Simulation summary

Rb₂PtS₂ (Immm)
functional: perturbation theory for the dielectric response (r2SCAN)
high-frequency dielectric constant ε_∞ used in the polaron model: 4.98

BN (Fmm2)
functional: LDA (VWN)
theoretical bandgap energy: 3.3 eV
lab value: BN (hexagonal, P63/mmc): band gap 6.4 eV (approximate)

NdNiAs (P6₃/mmc), compare: mixture
functional: PBEsol against the same mixture
ΔE vs. competing-phase mixture (PBEsol): -54 meV/atom

ScReB₂ (Pnma)
functional: r²SCAN
formation energy per atom: -0.7 eV/atom

NaSrFeF₆ (P2₁2₁2₁)
functional: HSE06
lowering of the HSE06 energy gap when all spins are set parallel: 0.04 eV
FM-state bandgap (HSE06): 5.34 eV

SrCa₂PN (Pnma)
functional: r²SCAN
theoretical density: 3.14 g/cm³
atomisation energy per atom: 3.99 eV/atom

Sr₃N₂Te (P2₁/m)
functional: r²SCAN
theoretical density: 4.57 g/cm³
formation energy with respect to competing phases: 131 meV/atom
atomisation energy per atom: 3.91 eV/atom
total density of states (TDOS) at E_F: 0.23 per eV per atom

EuRu₂Ge₂ (Fddd)
functional: r²SCAN
theoretical density: 8.34 g/cm³
formation energy with respect to competing phases: 40 meV/atom
atomisation energy per atom: 5.07 eV/atom
total density of states (TDOS) at E_F: 0.49 per eV per atom

Co₃TiO₅ (C2/m)
functional: r2SCAN+U
theoretical density: 5.31 g/cm³
formation energy with respect to competing phases: 44 meV/atom

CsRbC₂ (Pnma)
functional: r²SCAN
B_0: 18 GPa

calcium nitride chloride (R3̄m)
functional: HSE06
theoretical bandgap energy: 3.5 eV

CaMgSn₂As₂ (P4mm)
functional: the learned potential PET-MAD, at its own relaxed structure and not DFT's
MLIP-relaxed volume: 25.68 A^3/atom
ML-potential energy of formation for structures optimised with the same potential: -0.559 eV/atom
MLIP energy above competing phases (MLIP-relaxed structures): 163 meV/atom

Sr₂H₃I (P3̄m1)
functional: r²SCAN
theoretical density: 4.25 g/cm³
formation energy with respect to competing phases: 2 meV/atom
atomisation energy per atom: 2.99 eV/atom

GdNb₅Os₄ (P4/m)
functional: r²SCAN
net spin moment: 0.7 μB/atom

LuInGa₂O₆ (P31m)
functional: r²SCAN
formation energy per atom: -2.5 eV/atom

cubic zirconium carbide, (001) in-plane biaxial strain of -1.5%
functional: PET-OMAD-S (machine-learned potential)
volume per atom: 12 A^3/atom
lab value: unstrained ZrC (Fm-3m): volume 12.98 Å³/atom (298 K, diffraction)